DFT results

According to DFT-r2SCAN, orthorhombic Ti₃NiAl₅ in Imma, no. 74 has a maximum local magnetic moment of 0.56 μB, a magnetisation μ0M of 0.19 T, a magnitude of the spin polarization at the Fermi level of 32 % and a lowest energy among non-FM spin configurations, referenced to FM of 6 meV per magnetic atom.
At the DFT-r2SCAN level, tetragonal LaCo₂GeSi in I4mm, no. 107 shows an enthalpy of formation of -0.59 eV atom⁻¹.
According to DFT-r2SCAN, cubic Pd₂GaSi in Fm3̄m, no. 225 has a total magnetic moment per atom of 0.00 μ_B/atom.
At the r²SCAN+D4 level, monoclinic HI₃O₈ in P2₁/c, no. 14 shows a density ρ of 5.20 g/cm³ and an energy above the lowest-energy combination of other phases of -5 meV atom⁻¹.
At the DFT-PBE level, tetragonal La₂O₂Te in I4/mmm, no. 139 (under biaxial strain of +1.5% in the (001) plane) (remark: doubtful) shows a hole effective mass (harmonic mean over directions) of 0.519 mₑ.
At the r²SCAN+D4 level, rhombohedral HgCl₂ in R3̄m, no. 166 shows a volume per atom of 25.9 Å³ per atom. As measured, HgCl2 (Pnma) has a volume of 27.37 Å³/atom (diffraction).
At the r²SCAN+rVV10 level, rhombohedral SbF₃ in R3m, no. 160 shows a density ρ of 4.69 g/cm³, an energy above the lowest-energy combination of other phases of 7 meV atom⁻¹ and a cohesive energy of the solid of 3.87 eV atom⁻¹. Measurements on SbF3 (Ama2) find a cohesive energy of 3.66 eV per atom (heats of formation). Measurements on SbF3 (orthorhombic, Ama2) find a density of 4.379 g/cm³ (294 K).
At the r²SCAN+rVV10 level, SrC6H in R3m shows a total magnetic moment per atom of 0.00 μ_B/atom.